Computed values

Li8Nb2O9 [P-1], Mg on Li's site, site 2i at 0.29 0.63 0.05, in the growth that favours it most by r2SCAN with HSE06 band edges (remark: further charges may be stable) → defect formation energy at mid-gap -1.21 eV
SrUF6 [Fm-3m, cubic] by r2SCAN+U shifted to the HSE06 gap → RI (long-wavelength limit) 1.37, electronic dielectric constant 1.88, refractive index at 589 nm 1.38, Abbe value 69, threshold energy for direct absorption of 1 per micrometer 6.78 eV, calculated E_onset − Eg 3.15 eV
Co2GeSe [Pmc21], (100) surface by r2SCAN+rVV10 → surface energy 1.36 J m⁻²
CuNbO3 [C2/m], +3% biaxial strain in the (100) plane by DD-RSH-CAM → calculated band gap Eg 3.10 eV; vs observed: unstrained CuNbO3 (C2/m): band gap = 2.0 eV
Pb4SnS3Se2 [I4/mmm, tetragonal], +1.2% biaxial strain in the (110) plane by r²SCAN → elastic strain energy 3.243 meV per atom, ⟨σ∥⟩ (tension positive) 1.582 GPa
GaAs, Be migration by the interstitial mechanism, zinc-blende, charge +2 by r²SCAN → Em (3D) 0.73 eV
MgZr2Sn [I4/mmm, tetragonal] by r²SCAN → N(EF) 0.53 per eV per atom
AlN, Sc_{Al}–Li_{Al} pair by r²SCAN → lowest energy found relative to the nearest-neighbour configuration for defects 4.37 Å apart in charge state -2 0.11 eV
Ir(111) on Pt2Si(112) (ThH2 structure) by r2SCAN+rVV10 → ideal work of separation (W_sep) 3.59 J m⁻², work of adhesion (lesser of the work of separation and twice the metal surface energy) 3.59 J m⁻², contact angle θ 76 degrees, interfacial separation 2.11 Å
GeSiTe3 [P-31m, trigonal] by HSE → calculated band gap Eg 0.00 eV
Mo3S2SeTe3 [Cm, monoclinic], 2D slab, 2 layers by HSE (remark: doubtful) → CBM depth below vacuum 4.61 eV
MoSi2-type Au2Al [I4/mmm, tetragonal], point defect Pb_{Al}, 1 in 9 by HSE → energy of substitution 2.24 eV
PdSiS3 (10-1) surface [C2/m, monoclinic] by r2SCAN+rVV10 → surface energy 0.18 J m⁻²
La5Ag2Sb [I4/mcm] by r²SCAN → abs(m_spin) on La (SOC) 0.13 μB, net spin magnetic moment including spin–orbit interaction 1.58 μB per formula unit
Na2SiO3 [Cmc21, orthorhombic], free carriers (electrons) by HSE06 + spin-orbit coupling → Seebeck coefficient at 300 K and a carrier concentration of 1e+18 cm⁻³ -398 uV/K, Seebeck coefficient at 300 K and a carrier concentration of 1e+19 cm⁻³ -208 uV/K, Seebeck coefficient at 300 K and a carrier concentration of 1e+20 cm⁻³ -66 uV/K
a-Ta28.57O71.43 (at.%), point defect Au_{Ta}, mean over sites, Fermi level at the valence band's top, against fcc Au and bcc Ta by r²SCAN (remark: the same calculation in HSE06 failed its lab check; a learned potential made the glass) → formation energy in charge state 0 12.39 eV, formation energy in charge state -1 13.58 eV, formation energy in charge state -2 14.54 eV, formation energy in charge state -3 17.01 eV, formation energy in charge state -4 18.98 eV
Pb2SmAl3O8 [Pn-3m], Tb on Sm's site, in the growth that favours it most by r2SCAN with HSE06 band edges (remark: further charges may be stable; The perfect crystal gains by a distortion that a defect or a carrier set off in another calculation, so it is probably unstable at 0 K, and these numbers are for the undistorted form) → ΔEf(q = 0) with the Fermi energy at the VBM 0.18 eV
MoNi3Zn2 [P4/mmm, tetragonal] by r²SCAN → lightness in the CIE L*a*b* color space 81, a* (CIELAB colour) 1, b* value 7, chroma (C*ab) 7
Ba4ZrSe6 [R-3c, rhombohedral] by r2SCAN+rVV10 → vibrational contribution to the free energy at 50 K 20 meV per atom, vibrational contribution to the free energy at 100 K 13 meV per atom, vibrational contribution to the free energy at 200 K -14 meV per atom, vibrational contribution to the free energy at 298 K -53 meV per atom, vibrational contribution to the free energy at 600 K -217 meV per atom, vibrational contribution to the free energy at 1000 K -494 meV per atom
LaB4C4 [P-6m2] by HSE → calculated band gap Eg 0.00 eV
MnZnAl3Sb3Te2 [R3m] by r2SCAN+rVV10 → bulk elastic modulus 53 GPa
MgSc3Ni2 [P4/mmm], (110) surface, 6.7 Å film by HSE (remark: doubtful: it includes the strain energy of another functional's geometry) → surface energy 1.21 J m⁻²
CaScPd2 [P4/mmm, tetragonal] by r²SCAN → ρλ along the worst axis 11.7 ×10⁻¹⁶ Ω m²
CuNiV4O12 [C2, monoclinic] by r2SCAN+U and HSE06 → elastic modulus c44 29.9 GPa, elastic modulus c55 34.9 GPa, elastic modulus c66 47.9 GPa, elastic modulus c15 -6.9 GPa, elastic modulus c25 -9.9 GPa, elastic modulus c35 -6.4 GPa
Ge8Se7S [P-1, triclinic], wavelength: 670, thickness: 2500, diameter: 30, bias: 5, gap: HSE06, bands: semilocal, hole mobility: 60, shift: -0.2 by a device simulation on DFT inputs (remark: with an input set by hand) → μp in the photodiode 60.0 cm²/(V s)
Ca4AsS2Cl [I4/mmm, tetragonal] by r²SCAN → average high-frequency dielectric constant 5.161, direction-averaged n(0) 2.272
InSc2Al4N7 [R3m, rhombohedral], +2% biaxial strain in the (0001) plane by GGA-PBEsol → effective mass of electrons 0.33 mₑ
VCr2Mn3 [P4/mmm, tetragonal], +2.25% shear strain between [001] and [110] by optB88-vdW → N(E) within ~0.2 eV of EF 1.357 states/eV per atom
ThSi2-type YSi2 [I41/amd] by DFT-LDA (remark: doubtful: it includes the strain energy of another functional's geometry) → E_form -0.63 eV per atom
LiTlBaCl4 [P21/m, monoclinic] by r2SCAN+rVV10 → E_form -2.19 eV per atom
SrVCoAs2 [I-4m2, tetragonal] by r²SCAN → spin polarization P at the Fermi energy 100 %
Sc4Ga5Al [P4/m, tetragonal] by r²SCAN → ρλ along the worst axis 18.1 ×10⁻¹⁶ Ω m²